Q: What does DFT-r2SCAN give for cubic AuRh2Se4 in Fd-3m?
A: The bulk modulus K is 103 GPa.

Q: What does DFT-r2SCAN give for hexagonal SrZnIn in P6_3/mmc?
A: The imaginary part of the interband dielectric function at 0.5 eV is 20, the imaginary part of the interband dielectric function at 0.75 eV is 15, the imaginary part of the interband dielectric function at 1 eV is 23, the imaginary part of the interband dielectric function at 1.25 eV is 25, the imaginary part of the interband dielectric function at 1.5 eV is 20 and the imaginary part of the interband dielectric function at 2 eV is 11.

Q: What does r2SCAN+U shifted to the HSE06 gap give for monoclinic Fe2F5·2H2O in C2/c?
A: The theoretical absorption threshold measured from the band-gap energy is 0.02 eV, the energy at which direct absorption first reaches 10 per micrometre is 1.53 eV, the α at 589 nm (direct transitions only) is 0.00 per μm and the ideal PCE at 0.5 μm absorber thickness (direct transitions only) is 9.7 %.

Task: estimate the DFT-r2SCAN result for rhombohedral LaCeMg2Hg4 in R-3m.
Answer: N_5d(E_F) of La in states/(eV·La atom) 0.64, N_4f(E_F) of La in states/(eV·La atom) 0.15, N_5d(E_F) of Ce in states/(eV·Ce atom) 0.60, N_4f(E_F) of Ce in states/(eV·Ce atom) 0.75 and N_5d(E_F) of Hg in states/(eV·Hg atom) 0.015

Task: estimate the GW (G0W0 from r2SCAN) result for tetragonal MgZnO2 in I4_1/amd.
Answer: theoretical band gap 4.2 eV
Measurements on MgZnO2 (alloy, P63mc) find a band gap of 4.5 eV (film).

Task: estimate the DFT-r2SCAN result for orthorhombic Ta2Co3Rh3 in Pmmm.
Answer: N_5d(E_F) of Ta in states/(eV·Ta atom) 0.20, N_3d(E_F) of Co in states/(eV·Co atom) 0.86 and N_4d(E_F) of Rh in states/(eV·Rh atom) 0.29

Task: estimate the DFT-r2SCAN result for Ba4AlIr2O10 in Cmc21.
Answer: energy above the hull (EAH) 20 meV per atom, cohesive energy per atom 5.51 eV per atom, crystal density 7.51 g/cm3 and spin-orbit-corrected formation energy per atom -2.326 eV per atom

Task: estimate the rSCAN result for orthorhombic Al4PAs3 in Amm2 (on the lattice of Ga4PAs3).
Answer: theoretical band gap 1.6 eV

Task: estimate the DFT-r2SCAN result for orthorhombic Ta2Nb3B6 in Cmmm.
Answer: volume 11 A^3/atom

Task: estimate the DFT-r2SCAN result for trigonal Sc3RhCu2 in P-3m1.
Answer: elastic stiffness C11 172 GPa, elastic stiffness C12 84.0 GPa, elastic stiffness C13 78.5 GPa, elastic stiffness C33 178 GPa, elastic stiffness C44 38.8 GPa and elastic stiffness C14 -6.5 GPa

Q: What does r2SCAN+rVV10 give for tetragonal Ca4AuBiO in I4mm?
A: The abs. cross section per particle volume (small sphere in water, 400–700 nm) is 12 μm²/μm³ and the abs. cross section per particle volume (small sphere in water, 700–1350 nm) is 15 μm²/μm³.

Task: estimate the DFT-HSE06 result for a (111)-oriented surface of cubic Na2PdH6 in Fm-3m (12.5 Å film).
Answer: film thickness (nucleus to nucleus) 10.35 angstrom and shortest interatomic distance 1.615 angstrom

Q: What does the study of a defect (r2SCAN, along one configuration coordinate) give for Fe on Ge's site in MgGeP2 in I-42d?
A: The FWHM of the defect emission band at 300 K is 0.23 eV and the defect electron-phonon coupling strength (Huang-Rhys S) is 5.1.

Task: estimate the DFT-r2SCAN result for rhombohedral GdZnPO in R-3m (at 300 K).
Answer: phonon frequency below which 50% of the heat is carried 51 cm-1 and phonon frequency below which 90% of the heat is carried 116 cm-1

Task: estimate the r2SCAN+rVV10 result for P-3m1 SrMg2Sb2(10-11) on Pnma Ca2Ge(100).
Answer: ideal work of separation 1.02 J/m², shortest distance across the interface 2.73 angstrom and interface dipole potential 1.03 eV

Task: estimate the r2SCAN+rVV10 and r2SCAN result for hexagonal KSnAs in P6_3mc.
Answer: position of the strongest Raman peak 188 cm-1, percentage contribution of the strongest mode to the total integrated Raman intensity 36, absolute Raman efficiency of the dominant peak 1200 ×10⁻⁹ per cm per sr, Raman efficiency summed over all modes 3400 ×10⁻⁹ per cm per sr and ⟨ε_∞⟩ 8.75